Simulation summary

MACE-MPA-0 (machine-learned potential) predicts that CsCO3 (R-3c, rhombohedral) (remark: doubtful: it relaxed to a cell whose proportions differ from the given one's by over 8%) has a bulk modulus of 20 GPa.
r²SCAN predicts that Sc4Pd2Ag intermetallic (R-3m, rhombohedral) (remark: metallic, and in good metals electrons carry most of the heat) has a bulk over shear modulus of 3.60, a longitudinal sound speed of 4.56 km/s, a transverse sound speed of 2.05 km/s, a mean sound speed of 2.31 km/s, a Debye temperature of 253 K and a minimum lattice thermal conductivity of 0.65 W/(m K).
r²SCAN gives VW5Mo2 intermetallic (I4/mmm, tetragonal) a colour CIELAB (L*) of 79, a colour CIELAB (a*) of 2, a colour CIELAB (b*) of 1 and a colour CIELAB (C*) of 3.
r2SCAN+U predicts that NbNiFrO2F4 (C2, monoclinic) has a magnetic moment of 0.00 μB per atom.
r2SCAN + spin-orbit coupling gives K2SiAs2 (Ibam) a undoped Seebeck coefficient (900 K) of -137 μV/K.
SCAN+rVV10 gives C6H4N2O4 (P21/c, monoclinic) (at 3 GPa) (remark: doubtful) a hole mass (harmonic mean over directions) of 2.760 m_e.
r2SCAN+rVV10 predicts that TaRb3Te2S2 (Fmm2, orthorhombic) has a mean Bader basin volume (Rb) of 30.3 Å³, a mean Bader basin volume (Ta) of 16.8 Å³, a mean Bader basin volume (Te) of 55.4 Å³ and a mean Bader basin volume (S) of 40.6 Å³.
mBEEF gives YLu2Hg3 intermetallic (P4/mmm, tetragonal) a density of states within about 0.2 eV of the Fermi level of 0.590 states/eV per atom.
r²SCAN predicts that La3Au2In4 intermetallic (C2/m, monoclinic) (remark: metallic, and in good metals electrons carry most of the heat) has a bulk over shear modulus of 1.89, a longitudinal sound speed of 3.60 km/s, a transverse sound speed of 2.00 km/s, a mean sound speed of 2.23 km/s, a Debye temperature of 222 K and a minimum lattice thermal conductivity of 0.47 W/(m K).
r2SCAN+rVV10 predicts that Rb2PaNpTe4 (P2/m) has a computed whole band gap of the insulating spin of 2.07 eV.
r²SCAN predicts that SrHfSe3 (Cmcm) has a density of 6.224 g/cm³, a mean distance to the nearest neighbour of 2.738 Å, a lattice constant a of 10.15 Å, a lattice constant b of 10.20 Å, a lattice constant c of 10.37 Å and a mean distance from the Se site to its 2 nearest neighbours of 2.641 Å.
r²SCAN predicts that Y5ZrIr6 intermetallic (Cmmm, orthorhombic) has a computed band gap of 0.00 eV.
HSE predicts that AlTaO4 (I41md) (temperature: 300) has a lattice thermal conductivity along c at 300 K by the Boltzmann equation in HSE06 of 10.62 W/(m K). In experiments on AlTaO4 (C2/m), the thermal conductivity is 3.9 W/(m K) (polycrystal, 94.5% dense, 298 K, laser flash with DSC heat capacity).
r2SCAN with HSE06 band edges gives chlorine on the oxygen site (Cl_O) in clinoenstatite (magnesium metasilicate) (site 4e at 0.13 0.02 0.74) a zero phonon line (hole capture at charge 0) of 5.35 eV, a relaxation energy (hole capture at charge 0) of 2.33 eV, a mean phonon energy (hole capture at charge 0) of 73 meV, a lower bound on the Huang Rhys factor (hole capture at charge 0) of 32.2, a classical barrier to nonradiative capture (hole capture at charge 0) of 0.98 eV and an emission peak if radiative (hole capture at charge 0) of 3.02 eV.
r²SCAN gives ThNi intermetallic (Pnma, orthorhombic) a states at the Fermi level per eV per atom of its element (Th 6d) of 0.82, a states at the Fermi level per eV per atom of its element (Th 5f) of 0.24 and a states at the Fermi level per eV per atom of its element (Ni 3d) of 0.31.
r2SCAN+rVV10 gives the lanthanum tin phosphide La5Sn2P2 (Cmce, orthorhombic) a field gradient Vzz (Sn) of 14.8 ×10²¹ V/m², a field gradient's asymmetry (Sn) of 0.32, a field gradient Vzz (P) of -2.09 ×10²¹ V/m² and a field gradient's asymmetry (P) of 0.75.
r²SCAN gives the (100) facet of lutetium thallium fluoride Lu2TlF7 (Cmmm, orthorhombic) (3.4 Å film) a computed band gap of 5.87 eV.
PBEsol+DMFT predicts that Hf3Pt2NiAl3 (P-62m) (+0.8% uniaxial strain along [0001]) has a largest lasting moment of a d shell in the paramagnet of 0.023 μB, a largest instantaneous moment of a d shell of 0.991 μB and a mass enhancement of the quasiparticles of 1.020.
r²SCAN gives VCu3Zn2 (P4/mmm) an interband ε2 (3 eV) of 14 and an interband ε2 (5 eV) of 7.4.
r2SCAN+U predicts that the sodium actinium tungsten oxide NaAc2WO6 (R-3, rhombohedral) has a magnetisation of 0.083 T.
r²SCAN predicts that Sr6CaMg intermetallic (I4/mmm, tetragonal) has a site moments (Ca) of 0.11 μB and a site moments (Mg) of 0.13 μB.
r²SCAN predicts that the hafnium cobalt boride HfCo2B2 (I4/mmm, tetragonal) has a states at the Fermi level per eV per atom of its element (Hf 5d) of 0.35, a states at the Fermi level per eV per atom of its element (Co 3d) of 0.45 and a states at the Fermi level per eV per atom of its element (B 2p) of 0.12.
rVV10 gives indium(III) chloride (R-3, rhombohedral) (at 3 GPa) a lowest optical phonon at the zone centre (negative if imaginary) of 61.43 cm⁻¹.
r2SCAN+rVV10 gives mercury(II) phosphide (R-3m, rhombohedral) a volume of 26.7 Å³ per atom.